Calculated properties

Within r²SCAN+rVV10, a-Ti-Al-O (cation ratio Ti:Al = 91:9) (remark: a learned potential made the glass) is found to have a clamped-ion relative permittivity of 5.54 and a static permittivity ε_s of 30.6.
Zr6B2CS3 (C2/m, monoclinic) was studied in r2SCAN meta-GGA, where its mean net atomic charge of Zr from Bader analysis equals 1.78 e, its mean net atomic charge of B from Bader analysis equals -2.12 e, its mean net atomic charge of C from Bader analysis equals -2.18 e and its mean net atomic charge of S from Bader analysis equals -1.41 e.
Within r²SCAN with spin–orbit coupling, CaGa2 (P63/mmc, hexagonal) (remark: The undoped crystal's own electrons and holes change the coefficient by 10 μV/K or more up to 10²⁰ per cm³ at 300 K, up to 10²⁰ at 600 K and up to 10²¹ at 900 K, and the second set's often at heavier doping and lower temperature too. Those values, of which some even have their sign reversed, hang on the overlap, and on giving electrons and holes the same relaxation time. r2SCAN can close a real gap. HSE06 gives these bands no gap) is found to have an undoped electrical conductivity over relaxation time at 300 K of 75 ×10¹⁸ per Ω m s, an undoped electrical conductivity over relaxation time at 600 K of 78 ×10¹⁸ per Ω m s and an undoped electrical conductivity over relaxation time at 900 K of 83 ×10¹⁸ per Ω m s.
Ba3Ga2Sn7 (P2/m, monoclinic) was studied in r2SCAN meta-GGA, where its absorptive part of the interband relative permittivity at 3 eV equals 15 and its absorptive part of the interband relative permittivity at 5 eV equals 4.3.
Within r²SCAN+rVV10, CaIn2P2 (P63/mmc, hexagonal) is found to have an atomic volume of 24.5 Å3/atom. In experiments on it, the volume is 24.39 Å³/atom (90 K, diffraction).
Within r²SCAN with spin–orbit coupling, conduction electrons in AgCuIn2Te4 (I-4, tetragonal) (remark: The undoped crystal's own electrons and holes change the coefficient by 10 μV/K or more up to 10¹⁸ per cm³ at 600 K and up to 10¹⁸ at 900 K, and the second set's often at heavier doping and lower temperature too. Those values hang on the gap, and on giving electrons and holes the same relaxation time. r2SCAN usually makes a gap too narrow. HSE06 gives these bands a gap of 0.75 eV) is found to have a thermopower at 900 K for a doping level of 1e+18 cm⁻³ of -157 uV/K, a thermopower at 900 K for a doping level of 1e+19 cm⁻³ of -164 uV/K and a thermopower at 900 K for a doping level of 1e+20 cm⁻³ of -127 uV/K.
Within HSE06 hybrid DFT, Ge2Zn3O5 (Cm) is found to have a lowest q = 0 optical phonon frequency ν_opt (minus sign if imaginary) of 56.83 1/cm.
Within HSE06 with spin–orbit coupling, conduction electrons in YMgAl (P-62m, hexagonal) is found to have a thermopower at 900 K for a doping level of 1e+18 cm⁻³ of -22 uV/K, a thermopower at 900 K for a doping level of 1e+19 cm⁻³ of -22 uV/K, a thermopower at 900 K for a doping level of 1e+20 cm⁻³ of -25 uV/K and a thermopower at 900 K for a doping level of 1e+21 cm⁻³ of -39 uV/K.